First-principles data

Measurements on GeO2 (rutile, P42/mnm) find a band gap of 4.68 eV (10 K, optical absorption). Within rev-vdW-DF2+U, alpha-PbO2-type GeO<sub>2</sub> is found to have a theoretical bandgap energy of 2.11 eV. Within r2SCAN+U shifted to the HSE06 gap, alpha-Li<sub>3</sub>VF<sub>6</sub> is found to have a refractive index along the a axis at 589 nm of 1.45, a RI at 589 nm (along b) of 1.47 and a n (E ∥ c, λ = 589 nm) of 1.48. Within PBEsol+DMFT, Ba<sub>2</sub>MnMoO<sub>6</sub> [Fm-3m] is found to have a long-time d-shell moment in the paramagnet (maximum over sites) of 4.680 μ_B and a highest instantaneous on-site magnetic moment of the d electrons of 4.713 μ_B. Within rev-vdW-DF2, ZrPt<sub>3</sub>Se<sub>5</sub>Te<sub>3</sub> [P3m1] is found to have a theoretical bandgap energy of 0.00 eV. La<sub>4</sub>IrZn [F-43m] was studied in DFT (r2SCAN), where its bare intraband plasma frequency ħω_p equals 1.42 eV, its lowest bulk plasmon energy equals 10.70 eV, its plasmonic quality factor −ε<sub>1</sub>/ε<sub>2</sub> at 633 nm equals 0.63, its solar absorptivity of the opaque material equals 34 %, its daylight transmittance of a 10 nm film equals 26 % and its average interband ε₂ between 800 and 2500 nm equals 61. Within DFT (r2SCAN), Ti<sub>5</sub>Ta<sub>2</sub>Rh [Fmm2] is found to have a Ti-3d N(E<sub>F</sub>) per eV per Ti atom of 1.14, a Ta-5d N(E<sub>F</sub>) per eV per Ta atom of 1.32 and a Rh-4d N(E<sub>F</sub>) per eV per Rh atom of 0.35. Within hybrid DFT (HSE06), LaMg<sub>2</sub>TaN<sub>4</sub> [Pmn2<sub>1</sub>] is found to have a theoretical bandgap energy of 3.43 eV. AlTi<sub>2</sub>N<sub>3</sub> [P3m1] was studied in DFT (r2SCAN), where its magnetic moment per atom equals 0.00 μ_B/atom. Within hybrid DFT (HSE06), Ca<sub>4</sub>TeSI<sub>2</sub> [P2/m] (constrained to the Ba<sub>4</sub>TeSI<sub>2</sub> lattice) is found to have a frequency of the lowest Γ-point optical mode (negative values denote imaginary frequencies) of -91.17 1/cm. Within DFT (r2SCAN), ScPt<sub>7</sub> [Fm-3m] is found to have a density ρ of 18.83 g cm⁻³, an energy relative to competing phases of 26 meV atom⁻¹, a crystal binding energy relative to isolated atoms of 6.03 eV atom⁻¹ and a Fermi-level density of states of 1.06 per eV per atom. In<sub>2</sub>Sn<sub>5</sub> [Immm] was studied in DFT (r2SCAN), where its NN In–Sn separation equals 3.11 angstrom and its smallest tin–tin separation d<sub>min</sub> equals 3.18 angstrom. Within hybrid DFT (HSE06), a luzonite-type InGa<sub>3</sub>P<sub>4</sub>(110) slab (terminated by P over 2 Ga, from the bulk band edges) is found to have an E<sub>vac</sub> − E<sub>CBM</sub> of 3.73 eV. Within DFT (r2SCAN), LaBiO<sub>2</sub>Se [P2<sub>1</sub>/m] (600 K) is found to have a κ<sub>L</sub> of 1.6 W/mK, a monoisotopic lattice thermal conductivity of 1.6 W/mK, a κ<sub>ph</sub> with boundary scattering for 100 nm grains of 1.4 W/mK, a lattice thermal diffusivity α<sub>L</sub> of 0.83 mm²/s, a C<sub>V</sub>/V of 1.90 MJ/(m³ K) and an anharmonic linewidth/frequency (heat-capacity-weighted, %) of 7.4. Within hybrid DFT (HSE06), Cs<sub>2</sub>V<sub>4</sub>O<sub>9</sub> [P4<sub>2</sub>/m] is found to have a theoretical E<sub>g</sub>^dir of 3.80 eV. Ni<sub>2</sub>Pd<sub>6</sub>Cu [Fmmm] was studied in DFT (r2SCAN), where its magnetic moment per atom equals 0.41 μ_B/atom. Within r2SCAN shifted to the HSE06 gap, ScTaPd<sub>2</sub>Sn<sub>2</sub> [Pmn2<sub>1</sub>] is found to have a long-wavelength index of refraction of 4.34, a clamped-ion dielectric permittivity ε(∞) of 18.8, an index of refraction n for 589 nm light of 5.53, a Δn (long-wavelength limit) of 0.034, a birefringence at a wavelength of 589 nm of 0.176 and a direct absorption onset at α = 1 μm⁻¹ of 1.27 eV. Within HSE06 + SOC, hole transport in In<sub>2</sub>GeSe [I-42d] is found to have a thermoelectric power at 300 K and a carrier density of 1e+18 cm⁻³ of 532 uV/K, a thermoelectric power at 300 K and a carrier density of 1e+19 cm⁻³ of 339 uV/K, a thermoelectric power at 300 K and a carrier density of 1e+20 cm⁻³ of 174 uV/K and a thermoelectric power at 300 K and a carrier density of 1e+21 cm⁻³ of 60 uV/K. LiCr2TiSe6 [P-3m1] was studied in r2SCAN+rVV10, where its DOS(E<sub>F</sub>) equals 0.30 per eV per atom. MnFe2Ni [P4mm] was studied in DFT (r2SCAN), where its magnetic moment per atom equals 2.25 μ_B/atom. CrPd<sub>6</sub>Ag [P4/mmm] was studied in DFT (r2SCAN), where its bulk modulus K equals 164 GPa. Within r2SCAN+D3(BJ), C<sub>14</sub>H<sub>12</sub>O<sub>8</sub>S<sub>4</sub> [P-1] (-1% [001] uniaxial strain) is found to have a theoretical minimum vertical band gap of 0.943 eV. Within r2SCAN+rVV10, amorphous Hf60La40 oxynitride with 46% N (remark: a learned potential made the glass) is found to have a mean Z*_Hf of 4.44 e, a mean Z*_La of 4.20 e, a mean Z*_N of -3.23 e and a mean Z*_O of -2.72 e. Within DFT (r2SCAN), HfZr2Ni4Ge4 [Immm] (-0.5% uniaxial strain along [100]) is found to have a cell parameter a of 3.893 angstrom, a lattice parameter b of 6.489 angstrom, a c lattice constant of 12.93 angstrom, a density ρ of 9.008 g cm⁻³, a mean nearest-neighbour distance of 2.492 angstrom and a minimum first-shell distance around Hf of 2.747 angstrom. A substitutionally disordered alloy of Ca<sub>x</sub>Ba<sub>1−x</sub>F<sub>2</sub> (x = 0.75) [Pnma] was studied in hybrid DFT (HSE06), where its theoretical electronic band gap E<sub>g</sub> with SOC included equals 9.28 eV. double perovskite Ca<sub>2</sub>ScTaO<sub>6</sub> was studied in r2SCAN + SOC, where its SOC-induced valence-band spin splitting equals 0.00 meV, its spin-splitting parameter α of the valence band equals 0.00 eV Å, its spin splitting of the conduction band equals 0.00 meV and its spin-splitting parameter α of the conduction band equals 0.00 eV Å. Within r2SCAN+rVV10, Ba<sub>2</sub>SiSe<sub>5</sub> [Cm] is found to have an energy above hull (E<sub>hull</sub>) of 88 meV atom⁻¹, a crystal binding energy relative to isolated atoms of 4.26 eV atom⁻¹ and a density ρ of 4.78 g cm⁻³. CaCuIn3 [Pnma] was studied in DFT (r2SCAN), where its mean Bader charge on calcium atoms equals 1.36 e, its mean Bader charge on copper atoms equals -0.53 e and its mean Bader charge on indium atoms equals -0.28 e. Ag<sub>2</sub>MgGeS<sub>4</sub> [Pmn2<sub>1</sub>] was studied in DFT (r2SCAN) (remark: without LO-TO splitting), where its top zone-centre optical mode equals 391 1/cm. V<sub>5</sub>W<sub>2</sub>Mo<sub>5</sub> [C2/m] was studied in DFT (r2SCAN), where its bare intraband plasma frequency ħω_p equals 5.80 eV, its minimum unscreened plasma energy over polarizations equals 5.43 eV, its lowest bulk plasmon energy equals 11.15 eV, its plasmonic quality factor −ε<sub>1</sub>/ε<sub>2</sub> at 633 nm equals 0.07, its solar absorptivity of the opaque material equals 34 % and its daylight transmittance of a 10 nm film equals 16 %. Cs2MgGeTe4 [I-42m] was studied in r2SCAN+rVV10, where its average QTAIM atomic volume of Cs equals 35.4 Å3, its average QTAIM atomic volume of Mg equals 8.0 Å3, its average QTAIM atomic volume of Ge equals 20.4 Å3 and its average QTAIM atomic volume of Te equals 50.4 Å3. N-type carriers in Bi<sub>2</sub>WO<sub>6</sub> [C2/m] was studied in HSE06 + SOC, where its thermoelectric power at 300 K and a carrier density of 1e+18 cm⁻³ equals -669 uV/K, its thermoelectric power at 300 K and a carrier density of 1e+19 cm⁻³ equals -471 uV/K, its thermoelectric power at 300 K and a carrier density of 1e+20 cm⁻³ equals -276 uV/K and its thermoelectric power at 300 K and a carrier density of 1e+21 cm⁻³ equals -87 uV/K. Within r2SCAN+rVV10, La<sub>6</sub>C<sub>2</sub>N [C2/m] is found to have a NN La–N separation of 2.52 angstrom and a NN La–C separation of 2.57 angstrom.